Computed values

Compound; Space group; Case; lab value; Theory; Remark; Result
SnLa3O; P-1; -; -; r2SCAN+rVV10; -; theoretical band gap with SOC 0.00 eV
Sn2Ni4Sm; I4/mcm; -; -; r2SCAN; -; "Drude plasma frequency 3.52 eV; RMS Fermi velocity 3.57 ×10⁵ m/s; ρ_0λ product 14.8 ×10⁻¹⁶ Ω m²; minimum plasma energy ħω_p 3.19 eV; maximum plasma frequency 4.09 eV; ρ × λ (best axis) 11.4 ×10⁻¹⁶ Ω m²"
TaCu3TeSe2S; Cm; -; -; r2SCAN with spin–orbit coupling; -; "relaxation-time-normalized electrical conductivity of the undoped crystal along its most conductive axis at 900 K 0.00069 ×10¹⁸ per Ω m s; relaxation-time-normalized conductivity at 900 K (undoped, second-highest principal value) 0.00062 ×10¹⁸ per Ω m s; undoped electrical conductivity normalised by relaxation time τ (third principal axis, 900 K) 0.00058 ×10¹⁸ per Ω m s"
Nb2Zr2CN3; Cmmm; -; -; vdW-DF3-opt2; -; theoretical band gap 0.00 eV
TiRh3 on top of c-BN(001); -; -; -; r2SCAN; -; areal energy density of the interface 2.90 J/m^2
Rh2ZrHfSb2; R3m; -; -; r2SCAN; -; "powder d_eff 44.9 pm/V; maximum SHG coefficient d for parallel pump and harmonic polarizations 62.1 pm/V; Miller δ 0.017 pm/V"
Ni2CuGe4O12; P-1; -; -; r2SCAN+U; -; "m_e* (26° from [100]) 5.3 m_0; effective electron mass at 19° to the b* axis 13 m_0; m_e* (9° from [001]) 40 m_0"
amorphous Sn0.55Zn0.25Si0.2O1.75; -; -; -; r2SCAN+rVV10; a learned potential made the glass; "material density 5.576 g/cc; E-modulus 114 GPa; average cation coordination 5.16; mean nearest-neighbour bond distance 1.984 Å; formation energy per atom (E_form) -1.96 eV/atom"
Ga2Zn2Mg3; Immm; -; -; r2SCAN; -; "absorption cross section per unit volume of a small sphere in water from 400 to 700 nm 7.9 μm²/μm³; absorption cross section per unit volume of a small sphere in water from 700 to 1350 nm 3.1 μm²/μm³"
Pu2TlRb3O9; P-3m1; -; -; r2SCAN+U; -; "energy above hull (E_hull) 124 meV/atom; D_calc 7.09 g/cc"
FeSeO4F; C2/c; -; -; r2SCAN+U; -; "elastic constant C44 36.3 GPa; elastic constant C55 66.7 GPa; elastic constant C66 40.3 GPa; elastic constant C15 34.3 GPa; elastic constant C25 -2.1 GPa; elastic constant C35 -15.2 GPa"
vlodavetsite (Ca2Al(SO4)2ClF2·4H2O); -; -; -; r2SCAN; -; "clamped-ion dielectric permittivity ε(∞) 2.35; vibrational part of the static dielectric constant 4.35; optical index n 1.53; refractive index anisotropy (Δn) 0.056; R (below E_g) 0.044; α_el 23.1 Å³ per formula unit"
Hg2Mg10B18O39; Cm; -; -; a hybrid's calculation of manganese's light (HSE06 ΔSCF on r2SCAN+U's structure, scaled to measurement); -; Mn²⁺ photoluminescence (PL) energy 2.33 eV
Sm4IrTl; F-43m; -; -; r2SCAN; -; "D_calc 9.85 g/cc; decomposition energy (negative if stable) 11 meV/atom; density of states at the Fermi level 0.69 per eV per atom"
Cd2Pb4Se3S3; P1; on the lattice of Cd2Hg4Se3S3; -; HSE06; -; theoretical minimum direct band gap 1.883 eV
Al2NiGd(021) surface; Cmcm; -; -; r2SCAN; -; work function φ 3.44 eV
arsenic triselenide; P-1; -; -; HSE06 with spin–orbit coupling; -; S (undoped, 900 K) -149 μV/K
Mn2CoIn; F-43m; -; saturation moment per atom 0.475 μB (polycrystal, 5 K, SQUID); SOGGA; doubtful; magnetization M 0.48 μ_B/atom
AlSc3N4; Cmmm; -; -; r2SCAN; -; mean atomic volume 10.7 Å^3/atom
KHg2InS4; I222; -; -; r2SCAN+rVV10; -; "distance between the nearest mercury and sulfur atoms 2.36 Å; distance between the nearest indium and sulfur atoms 2.48 Å; distance between the nearest potassium and sulfur atoms 3.39 Å"
SnGa2Zn3; C2/m; -; -; r2SCAN; -; "orbital-resolved DOS at E_F for Zn 3d (eV⁻¹ per Zn atom) 0.010; orbital-resolved DOS at E_F for Ga 4s (eV⁻¹ per Ga atom) 0.095; orbital-resolved DOS at E_F for Ga 4p (eV⁻¹ per Ga atom) 0.36; orbital-resolved DOS at E_F for Sn 5s (eV⁻¹ per Sn atom) 0.087; orbital-resolved DOS at E_F for Sn 5p (eV⁻¹ per Sn atom) 0.45"
Cu3TlBr8; Pm; -; -; r2SCAN+U+rVV10; -; "magnetization 0.058 T; spin polarization ratio at the Fermi level -71 %"
film of chromium monoboride (010) on titanium trialuminide (001); -; -; -; r2SCAN+rVV10; -; "ideal work of separation 5.01 J/m^2; minimum interfacial distance 2.39 Å; Φ(CrB) − Φ(TiAl3) 0.0111 eV"
antifluorite magnesium germanide; -; -; shear modulus 46.9 GPa (single crystal, isotropic average of measured single-crystal elastic constants), C11 117.9 GPa, C12 23 GPa, C44 46.5 GPa (sound velocities); PBEsol; -; "Voigt–Reuss–Hill shear modulus 43.37 GPa; polycrystalline Young's modulus (Hill) 102.2 GPa; c11 112.4 GPa; c12 23.26 GPa; c44 42.60 GPa; Poisson's ratio (Voigt–Reuss–Hill average) 0.178"